Within r2SCAN meta-GGA, GeSi3 in P3m1 (-0.8% biaxial strain in the (0001) plane) is found to have a volume per atom of 20 A^3/atom. AlB2-type TiB2 in P6/mmm was studied in DFT (PBE), where its volume per atom equals 9 A^3/atom. Measurements on TiB2 (P6/mmm) find a volume of 8.55 Å³/atom (diffraction). orthorhombic LaRhSn2 in Cmcm, #63 was studied in r2SCAN meta-GGA, where its volume per atom equals 25 A^3/atom. Within DFT (PBEsol), tetragonal KCoO2 in I-42d, #122 is found to have a volume per atom of 14 A^3/atom. As measured, KCoO2 (P4/nmm) has a volume of 14.36 Å³/atom (diffraction). Within DFT (PBEsol), monoclinic Bi2HgSe2Br4 in P2_1/c, #14 is found to have a volume per atom of 32 A^3/atom. Within r2SCAN meta-GGA, orthorhombic Na2SrHgAs2 in Pmc2_1, #26 is found to have a volume per atom of 25 A^3/atom. Within r2SCAN meta-GGA, hexagonal LuFe3B2 in P6/mmm, #191 (without spin polarization) is found to have a volume per atom of 11 A^3/atom. cubic BN in F-43m, #216 (uniaxial strain ∥ [110]: -1.5%) was studied in DFT (PBEsol), where its volume per atom equals 6 A^3/atom. When unstrained BN (F-43m) is measured, the volume is 5.91 Å³/atom (diffraction). Within r2SCAN meta-GGA, body-centered cubic Nb (external pressure of 3 GPa) is found to have a volume per atom of 18 A^3/atom. Experiment gives Nb (Im-3m) at ambient pressure a volume of 18.56 Å³/atom (diffraction). D022-Mn3Ge in I4/mmm was studied in r2SCAN meta-GGA, where its volume per atom equals 14 A^3/atom. monoclinic Hg2MoO4 in P2/c, #13 was studied in r2SCAN+rVV10, where its volume per atom equals 19 A^3/atom. Within r2SCAN meta-GGA, tetragonal Zr2Cd in I4/mmm, #139 is found to have a volume per atom of 22 A^3/atom. zinc blende GaSb in F-43m, #216 (-2.4% (001) biaxial strain) was studied in PET-OMAD-S (machine-learned potential), where its volume per atom equals 28 A^3/atom. TaNbC in P3m1 was studied in r2SCAN meta-GGA, where its volume per atom equals 14 A^3/atom. Within DFT (PBEsol), Li3Ir2 in R-3m is found to have a volume per atom of 14 A^3/atom. Within MACE-MPA-0 (machine-learned potential), B2 TiRu (-0.5% (001) biaxial strain) is found to have a volume per atom of 14 A^3/atom. Experimentally, unstrained TiRu (Pm-3m) has a volume of 14.42 Å³/atom (diffraction).